In the lab, RuIn3 (P42/mnm) shows a Debye temperature of 258 K (single crystal, calorimetric, specific heat). We ran DFT (r2SCAN) on RuIn3 (P42/mnm) and found that its ω_max is 266 cm^-1, its zone-center wavenumber νLO of the highest longitudinal mode is 266 cm^-1, its first moment of the normalized phonon density of states is 132 cm^-1, its Debye temperature from the mean phonon frequency is 254 K, its largest phonon DOS gap is 0 cm^-1 and its zero-point energy correction is 24.6 meV per atom.
We ran DFT (r2SCAN) on Pt2Mg9Ba (#141) and found that its R(450 nm) is 61 %, its R(550 nm) is 68 %, its R(633 nm) is 70 % and its R(650 nm) is 71 %.
We ran HSE06+D3 on LuI3 (#176) (remark: doubtful: the differences between the cells may be largely numerical noise or rounding) and found that its effective mass of electrons is 0.72 m_e.
We ran DFT (r2SCAN) on InAg4P10 (#160) and found that its silver 4d occupation number per atom is 9.8, its centroid of the occupied Ag 4d PDOS (EF = 0) is -4.29 eV, its indium 5s occupation number per atom is 1.3, its centroid of the occupied In 5s PDOS (EF = 0) is -5.25 eV, its indium 5p occupation number per atom is 1.9 and its centroid of the occupied In 5p PDOS (EF = 0) is -3.37 eV.
We ran DFT (PBEsol) on Zn2HgTe3 (P1) (-2.4% uniaxial strain along [001]) and found that its calculated lowest direct bandgap is 0.251 eV.
When BeGeAsP (I212121) is calculated with r2SCAN + spin-orbit coupling (remark: The undoped crystal's own electrons and holes change the coefficient by 10 μV/K or more up to 10¹⁸ per cm³ at 900 K, and the second set's often at heavier doping and lower temperature too. Those values hang on the gap, and on giving electrons and holes the same relaxation time. r2SCAN usually makes a gap too narrow. HSE06 gives these bands a gap of 1.32 eV), the S (undoped, 600 K) is 66 μV K⁻¹ and the S (undoped, 900 K) is 68 μV K⁻¹.
When PTe (#63) is calculated with r2SCAN+rVV10 (remark: doubtful), the Fermi-surface average of vF is 10.82 10⁵ m/s.
We ran DFT (r2SCAN) on CuCoAs (#129) and found that its abs(CQ) for Cu is 15.6 MHz, its Cu NQR frequency ν_NQR (highest line) is 7.81 MHz, its electric field gradient Vzz at As is -8.00 ×10²¹ V/m², its (Vxx − Vyy)/Vzz at the As site is 0.00, its abs(CQ) for As is 60.2 MHz and its As NQR frequency ν_NQR (highest line) is 30.1 MHz.
When Zn2SeS (#156) is calculated with DFT (r2SCAN), the electric field gradient Vzz at Se is 3.38 ×10²¹ V/m², the (Vxx − Vyy)/Vzz at the Se site is 0.00, the electric field gradient Vzz at S is -0.78 ×10²¹ V/m², the (Vxx − Vyy)/Vzz at the S site is 0.00, the abs(CQ) for S is 1.30 MHz and the S NQR frequency ν_NQR (highest line) is 0.651 MHz.
We ran DFT (r2SCAN) on ErLiO2 (#141) and found that its effective mass of electrons is 0.47 m_e.
When the 119Sn Mössbauer effect in SnK4GeSe6 (#1) is calculated with r2SCAN+rVV10, the δ(Sn) relative to CaSnO3 or SnO2 is 1.50 mm/s, the Sn Mössbauer ΔEQ is 1.12 mm/s, the electric field gradient Vzz at Sn is 11.7 ×10²¹ V/m² and the (Vxx − Vyy)/Vzz at the Sn site is 0.99.
We ran DFT (LDA) on Zn6TiZr5 (010) (#65) (6.9 Å film) (remark: doubtful) and found that its N(E) within ~0.2 eV of EF is 1.029 states/eV per atom.
We ran r2SCAN with HSE06 band edges on Sr_Cs in CsBF4 (#62) (remark: further charges may be stable) and found that its ZPL position for hole capture by a center of charge 0 is 8.56 eV, its lattice reorganization energy λ (h⁺ capture, initial q = 0) is 1.43 eV, its avg. phonon energy (h⁺ capture at q = 0) is 45 meV, its classical energy barrier for hole capture by multiphonon emission at charge 0 is 8.89 eV, its emission maximum assuming radiative hole capture by a center of charge 0 is 7.13 eV and its spectral width of the emission at T = 300 K (h⁺ capture, initial q = 0) is 0.71 eV.
When Zn3PtHf4 (#25) is calculated with DFT (r2SCAN), the CIE L* is 75, the redness (a*) is 0.00, the CIELAB b* is 7 and the chroma in the CIE L*a*b* colour space is 7.
When C12H10Cl2Cu2N2 (P21/c) is calculated with r2SCAN+rVV10, the atomic volume is 10 A^3/atom.
We ran r2SCAN+rVV10 on PuPdBaSe3 (#63) and found that its DOS at EF with SOC is 0.31 per eV per atom.